Computed values

* Y2OS2 (P21/c): DFT (r2SCAN) C11 150 GPa, C12 68.3 GPa, C13 56.2 GPa, C22 162 GPa, C23 81.0 GPa, C33 156 GPa
* HfTi5N4 (C2/m): DFT (r2SCAN) width of the hyperbolic energy window 0.00 eV, C*_ab 4, perceptual lightness L* 78, CIELAB a* 1, b* (yellowness/blueness) 4, minimum principal-axis plasma energy ħω_p,min 2.58 eV
* NbMnCoPt (Pmmm): r²SCAN+SOC spin part of the magnetisation 0.59 T
* half-Heusler YNiSb: hybrid DFT (HSE06) calculated minimum direct band gap 1.50 eV, calculated fundamental gap including spin–orbit effects 0.38 eV
* GaPO3S (P1), at 600 K: DFT (r2SCAN) frequency below which phonons contribute 50% of κ_L in 100 nm grains 62 cm^-1
* SrMg2PtGe (I4mm, #107), In-on-Mg substitution (In_Mg), 1 out of 10: hybrid DFT (HSE06) density of states within about 0.4 eV of the Fermi energy 0.324 states/eV per atom
* LiCo2GaO4 (I-42m, #121): LDA+U (remark: not the ground state) largest on-site spin moment 2.566 μ_B
* Ba2AgZn6Al (C2/m, #12): DFT (r2SCAN) reflectivity for light of wavelength 450 nm 56 %, reflectivity for light of wavelength 550 nm 61 %, reflectivity for light of wavelength 633 nm 69 %, reflectivity for light of wavelength 650 nm 70 %
* CuCr2O7·2H2O (P21/c, #14): r²SCAN+U+rVV10 Curie–Weiss θ 1.4 K
* ErBiW2O9 (Pnma, #62), r2SCAN-optimized structure: G₀W₀@r²SCAN (remark: 4f levels left out) calculated minimum direct band gap 4.90 eV
* TiMo3Ga2C2 (P3m1): DFT (r2SCAN) G-modulus 112 GPa, Young's modulus 282 GPa, Poisson's ratio ν 0.26, mass density 7.83 g/cm³, bulk modulus under hydrostatic loading 193 GPa, elastic anisotropy (universal index) 0.36
* Zr2Rh4Pd2B (I4/mmm, #139): DFT (r2SCAN) cell volume per atom 15 A^3/atom
* ZrN(100)/1L MoS2 contact: r²SCAN+rVV10 unrelaxed work of adhesion 1.23 J m-2, interfacial spacing 2.85 Å, contact work function 2.21 eV, E_vac(with sheet) − E_vac(without sheet) 2.25 eV
* CuMgCoO4 (Imma, #74): r²SCAN+U shifted to the HSE06 gap static index of refraction (electronic only) 2.36, electronic dielectric constant 5.57, refractive index at 589 nm 2.59, zero-frequency electronic birefringence Δn(0) 0.081, optical anisotropy Δn (589 nm) 0.152, E_onset (direct absorption, α = 1/μm) 2.55 eV
* BaZnO2 (Pna21), (010) surface, 11.0 Å film: TM (remark: doubtful: it includes the strain energy of another functional's geometry) surface formation energy 0.6 J m-2
* LiAgSb2Se4 (P2/m, #10): r²SCAN+SOC valence-band spin splitting 0.00 meV, spin-splitting parameter α of the valence band 0.00 eV Å, spin splitting Δ_CB 0.00 meV, k-linear conduction-band spin-splitting coefficient 0.00 eV Å
* Sr2LaV3O9 (C2/m, #12): r²SCAN+U C44 103 GPa, C55 109 GPa, C66 107 GPa, C15 6.4 GPa, C25 7.4 GPa, C35 3.3 GPa
* CaNiO3 (P63mc, #186): r²SCAN+U cell volume per atom 11 A^3/atom
* V12NiSi3 (Pmmm), neutral Si-on-V antisite (site 1 of 5), 32-atom cell: HISS density of states within about 0.4 eV of the Fermi energy 0.599 states/eV per atom
* HfZrRuN3 (P3m1, #156): DFT (PBEsol) density of states within about 0.2 eV of the Fermi energy 0.320 states/eV per atom, modulus of rigidity (Hill average) 165.8 GPa, Hill Young's modulus E_H 419.3 GPa, stiffness matrix element C11 542.7 GPa, stiffness matrix element C12 194.9 GPa, stiffness matrix element C13 193.7 GPa
* SrRhIr (Imma, #74): DFT (r2SCAN) G-modulus 51.9 GPa, Young's modulus 139 GPa, Poisson's ratio ν 0.33, mass density 11.2 g/cm³, bulk modulus under hydrostatic loading 139 GPa, elastic anisotropy (universal index) 0.13
* C20H24N4O10 (P-1), at 1.5 GPa: r²SCAN+D3(BJ) (remark: doubtful: the cell isn't fully relaxed) cell volume per atom 8 A^3/atom; vs observed: C20H24N4O10 (P-1) at ambient pressure: volume = 9.40 Å³/atom (90 K, diffraction)
* Zr3GeO8 (Pmmm): hybrid DFT (HSE06) ΔH_f -3.0 eV per atom
* Eu4Sb2O (I4/mmm, #139): r²SCAN+rVV10 ΔH_f -1.8 eV per atom